Calculated properties

| compound | symmetry | system | functional | mean atomic volume [Å³/atom] | measured |
|---|---|---|---|---|---|
| zinc-blende SiGe | F-43m | +1% uniaxial strain along [110] | MS0 | 21.3 | - |
| scheelite-type barium molybdate(VI) | I4<sub>1</sub>/a | -1.5% biaxial strain in the (001) plane | r²SCAN | 16.5 | unstrained BaMoO4 (I41/a): volume = 16.67 Å³/atom (298 K, diffraction) |